DFT results

With r2SCAN+D3(BJ), we obtain for Hf<sub>3</sub>SSe<sub>3</sub>Te<sub>2</sub> (P3m1) an a-axis lattice constant of 3.788 angstrom, a c of 19.12 angstrom, a theoretical density of 7.405 g/cm³ and an average nearest-neighbor distance of 2.681 angstrom.

In the lab, MoB (Cmcm) shows a = 3.142, b = 8.496, c = 3.072 Å (on the paper's own axes). In the lab, unstrained MoB (β, Cmcm) shows a density of 8.4 g/cm³. With r2SCAN meta-GGA, we obtain for beta-MoB (Cmcm) (+2.4% biaxial strain in the (100) plane) an a-axis lattice constant of 3.098 angstrom, a cell parameter along the b axis of 8.700 angstrom, a c of 3.157 angstrom, a theoretical density of 8.336 g/cm³, an average nearest-neighbor distance of 2.107 angstrom and a shortest bond length from Mo to its first coordination sphere of 2.332 angstrom.

Experiment gives ZnGeP2 (I-42d) a = 5.465, c = 10.708 Å (chalcopyrite, single crystal). With r2SCAN+D3, we obtain for chalcopyrite-type ZnGeP<sub>2</sub> an a-axis lattice constant of 5.419 angstrom and a c of 10.676 angstrom.

With r2SCAN meta-GGA, we obtain for Ta<sub>2</sub>Nb<sub>2</sub>TiC<sub>5</sub> (tantalum niobium titanium carbide) (R3m) an a-axis lattice constant of 3.146 angstrom and a c of 38.45 angstrom.

Calculations on Sc<sub>8</sub>AsPBi<sub>6</sub> (Immm) (+0.5% biaxial strain in the (100) plane) with r2SCAN meta-GGA yield an a-axis lattice constant of 8.211 angstrom, a cell parameter along the b axis of 8.385 angstrom, a c of 11.79 angstrom, a theoretical density of 7.037 g/cm³, an average nearest-neighbor distance of 2.863 angstrom and a shortest bond length from Bi to its first coordination sphere of 2.937 angstrom.

When Li3CeBi2 (P-3m1) is measured, a = 4.679, c = 7.478 Å (200 K, diffraction). Calculations on the Li-Ce-Bi compound Li₃CeBi₂ (P-3m1) with DFT (PBEsol) yield an a-axis lattice constant of 4.649 angstrom, a c of 7.371 angstrom, a theoretical density of 6.967 g/cm³ and an average nearest-neighbor distance of 2.883 angstrom.

Calculations on the As<sub>S</sub> defect (site 3 of 4) in Pb<sub>5</sub>Sn<sub>3</sub>S<sub>4</sub>Se<sub>4</sub> (Pmm2) (25% As) with r2SCAN meta-GGA (remark: doubtful: the cell's symmetry or starting geometry may have kept it from a lower structure) yield an a-axis lattice constant of 6.019 angstrom, a cell parameter along the b axis of 5.980 angstrom, a c of 12.32 angstrom, an avg. dopant–NN distance (6 neighbors) of 3.008 angstrom and an atomic volume change ΔΩ/Ω<sub>0</sub> of -0.246 %.

Calculations on Ag<sub>2</sub>CdI<sub>4</sub> (silver cadmium iodide) (I-42m) with HSE06 hybrid DFT yield an a-axis lattice constant of 6.612 angstrom, a c of 12.79 angstrom, a theoretical density of 4.965 g/cm³ and an average nearest-neighbor distance of 2.832 angstrom.

In the lab, PtCu (R-3m) shows a = 2.7, c = 12.9 Å (L1_1 (rhombohedral, ordered)). In the lab, PtCu (rhombohedral mineral, R-3m) shows a density of 15.63 g/cm³ (calculated from X-ray cell). Calculations on L11 PtCu (R-3m) with r2SCAN meta-GGA yield an a-axis lattice constant of 2.715 angstrom, a c of 12.82 angstrom, a theoretical density of 15.74 g/cm³ and an average nearest-neighbor distance of 2.650 angstrom.

Calculations on MgScNb2N4 (P2/m) with r2SCAN meta-GGA yield an a-axis lattice constant of 5.326 angstrom, a cell parameter along the b axis of 3.085 angstrom and a c of 5.486 angstrom.

Calculations on SrCaS<sub>2</sub> (strontium calcium sulfide) (P4/mmm) (-1.5% biaxial strain in the (001) plane) with r2SCAN meta-GGA yield an a-axis lattice constant of 4.103 angstrom, a c of 5.917 angstrom, a theoretical density of 3.198 g/cm³, an average nearest-neighbor distance of 2.901 angstrom, a shortest bond length from Sr to its first coordination sphere of 2.901 angstrom and a d<sub>max</sub> from Sr to its first coordination shell of 2.959 angstrom.

With r2SCAN meta-GGA, we obtain for Ta2W2Mo (C2/m) an a-axis lattice constant of 13.26 angstrom, a cell parameter along the b axis of 4.502 angstrom, a c of 2.804 angstrom, a theoretical density of 16.57 g/cm³, an average nearest-neighbor distance of 2.744 angstrom and a lattice angle β of the conventional cell of 98.64 deg.

Calculations on the As<sub>Ge</sub> defect (site 8 of 12) in SnGe<sub>6</sub>Si (P3m1) (1 in 36) with r2SCAN meta-GGA yield an a-axis lattice constant of 4.074 angstrom, a c of 26.71 angstrom, an avg. dopant–NN distance (4 neighbors) of 2.584 angstrom and an atomic volume change ΔΩ/Ω<sub>0</sub> of 0.492 %.

With HSEsol, we obtain for Tl<sub>2</sub>Te (thallium telluride) (C2/c) an a-axis lattice constant of 15.654 angstrom, a cell parameter along the b axis of 8.920 angstrom, a c of 31.167 angstrom and a β of 99.79 deg.

With r2SCAN meta-GGA, we obtain for the Ag<sub>Au</sub> defect (14-fold site) in Ca-Sc-Au compound Ca<sub>3</sub>ScAu<sub>4</sub> (P4/mmm) (1 in 16) (remark: doubtful: the k-mesh, or the interpolation on it, may be too coarse) an a-axis lattice constant of 3.537 angstrom and a c of 14.32 angstrom.

Experiment gives Ca3WO6 (P21/c) a = 5.54, b = 5.79 Å (powder XRD, on the paper's own axes). With HSE06 hybrid DFT, we obtain for double perovskite Ca<sub>3</sub>WO<sub>6</sub> an a-axis lattice constant of 5.544 angstrom, a cell parameter along the b axis of 5.818 angstrom, a c of 9.734 angstrom, a theoretical density of 5.135 g/cm³, an average nearest-neighbor distance of 2.037 angstrom and a lattice angle β of the conventional cell of 124.5 deg.

When AgNbO3 (Pbcm) is measured, a = 5.546, b = 5.603, c = 15.636 Å (292 K, diffraction, on the paper's own axes). Calculations on orthorhombic perovskite AgNbO<sub>3</sub> (Pbcm) with r2SCAN+rVV10 yield an a-axis lattice constant of 5.546 angstrom, a cell parameter along the b axis of 5.609 angstrom and a c of 15.547 angstrom.

Calculations on BeP<sub>2</sub> (beryllium phosphide) (C2/c) with r2SCAN meta-GGA yield an a-axis lattice constant of 10.04 angstrom, a cell parameter along the b axis of 10.04 angstrom, a c of 7.913 angstrom and a lattice angle β of the conventional cell of 108.4 deg.

With r2SCAN meta-GGA, we obtain for the Ti-W compound TiW (Amm2) an a-axis lattice constant of 4.472 angstrom, a cell parameter along the b axis of 6.388 angstrom, a c of 9.001 angstrom, a theoretical density of 11.97 g/cm³ and an average nearest-neighbor distance of 2.717 angstrom.

In experiments on CsVO3 (Pbcm), a = 5.393, b = 12.249, c = 5.786 Å (diffraction, on the paper's own axes). With RPBE, we obtain for CsVO<sub>3</sub> (cesium vanadium oxide) (Pbcm) (remark: it relaxed far from the starting structure) an a-axis lattice constant of 6.260 angstrom, a cell parameter along the b axis of 14.942 angstrom and a c of 5.772 angstrom.

When MnWO4 (P2/c) is measured, a = 4.824, b = 5.75, c = 4.99 Å (on the paper's own axes). With vdW-DF3-opt2, we obtain for MnWO₄ (manganese tungsten oxide) (P2/c, no. 13) an a-axis lattice constant of 4.728 angstrom, a cell parameter along the b axis of 5.727 angstrom, a c of 4.991 angstrom and a β of 91.02 deg.

With r2SCAN meta-GGA, we obtain for Si<sub>7</sub>Ge<sub>2</sub>Sn<sub>5</sub> (R3m) (at 1 GPa) an a-axis lattice constant of 4.140 angstrom, a c of 71.02 angstrom, a theoretical density of 4.421 g/cm³, an average nearest-neighbor distance of 2.467 angstrom, a shortest bond length from Si to its first coordination sphere of 2.335 angstrom and a d<sub>max</sub> from Si to its first coordination shell of 2.585 angstrom.

Calculations on the Ir-Ni-Ga compound Ir<sub>6</sub>NiGa<sub>5</sub> (Immm) with DFT (PBEsol) yield an a-axis lattice constant of 4.233 angstrom, a cell parameter along the b axis of 6.000 angstrom, a c of 12.73 angstrom, a theoretical density of 16.03 g/cm³, an average nearest-neighbor distance of 2.580 angstrom and a min. internuclear distance of 2.557 angstrom.

As measured, Sb2Te3 (R-3m) has a = 4.252 Å (trigonal). With rVV10, we obtain for α-Sb<sub>2</sub>Te<sub>3</sub> an a-axis lattice constant of 4.395 angstrom and a c of 30.809 angstrom.